Simulation summary

## Hf5AlSn3 [P63/mcm]
r2SCAN results
formation enthalpy: -0.5 eV atom⁻¹

## Nb3Te0.75Bi0.25 [Pm-3n], chemically disordered alloy
r2SCAN results
formation enthalpy: -0.2 eV atom⁻¹

## PtAs2 [Pa-3]
BLYP results
formation enthalpy: -0.4 eV atom⁻¹
experiment: formation enthalpy = -176 kJ/mol, or -0.607 eV per atom (at 298 K, from decomposition pressures by torsion effusion)

## InSc3S6 [R3]
r2SCAN results
formation enthalpy: -1.8 eV atom⁻¹